CoCu (Amm2); DFT-r2SCAN; electronic density of states near the Fermi level (within about 0.2 eV): 0.660 states/eV per atom; spin polarization ratio near the Fermi energy: -53.43 %; maximum spin magnetic moment on a single atom: 1.942 μ_B
TaGe (P213), (110) face; DFT-PBEsol; work function Φ: 4.72 eV
YCo9Si4 (I4/mcm); DFT-r2SCAN; largest atom-resolved magnetic moment: 1.65 μ_B; saturation magnetisation μ_0M_s: 0.69 T; modulus of the electron spin polarization P(E_F): 58 %; energy change from FM to the most stable non-FM ordering: 21 meV per magnetic atom; vs experimental value: net moment = 0.114 μB/atom (roughly, at 2 K, from an Arrott plot of magnetisation, on a polycrystal)
In3AlSb4 (I-42m); r2SCAN+rVV10; average Bader volume per In atom: 27.3 Å^3; average Bader volume per Al atom: 10.5 Å^3; average Bader volume per Sb atom: 43.2 Å^3
LiGaO2 (I-42d); DFT-r2SCAN; V/N: 10.7 A^3/atom; vs experimental value: LiGaO2 (Pna21): volume = 10.75 Å³/atom (diffraction)
NaAcPb2Se4 (I-4m2); TASK; hole conductivity effective mass (directional harmonic mean): 0.336 m0
C15H8ClFO2 (P-1); r2SCAN+rVV10; formation energy per atom: -0.19 eV/atom
MgMo2O5 (Cmcm), (110) face, terminated by 2 O, with O beneath; r2SCAN+U; outward displacement of the outermost O atoms relative to the slab centre: -0.14 Å
HgSnCl2 (R-3m); r2SCAN + spin-orbit coupling; hole-band spin splitting: 0.00 meV; spin-splitting coefficient α_VB: 0.00 eV Å; conduction-electron spin splitting: 0.00 meV; coefficient α of the linear-in-k spin splitting in the conduction band: 0.00 eV Å
FeAsS (Pmn21); r2SCAN + spin-orbit coupling; magnetocrystalline anisotropy constant: 0.24 MJ/m³; E_MCA: 0.065 meV per magnetic atom
Ag3O2(SeO4) (Cmc21); DFT-r2SCAN; average Bader volume per Ag atom: 16.7 Å^3; average Bader volume per Se atom: 8.3 Å^3; average Bader volume per O atom: 13.8 Å^3
PdPt2NiSiGe (P3m1), 1:1 superlattice; MACE-MPA-0 (machine-learned potential); formation energy per atom: -0.45 eV/atom
Na2LiInF6 (P21/c); DFT-r2SCAN; formation energy per atom: -2.97 eV/atom
ZrTiSn (I4/mmm), (100) surface, 4.0 Å film; HISS; electronic density of states near the Fermi level (within about 0.2 eV): 0.330 states/eV per atom; spin polarization ratio near the Fermi energy: 20.35 %
PbI2 on GeH; r2SCAN+rVV10 with HSE06 band edges; electron barrier from GeH into PbI2: -1.08 eV
HfGeO4 (I41/a); DFT-HSE06; calculated VBM–CBM gap: 6.21 eV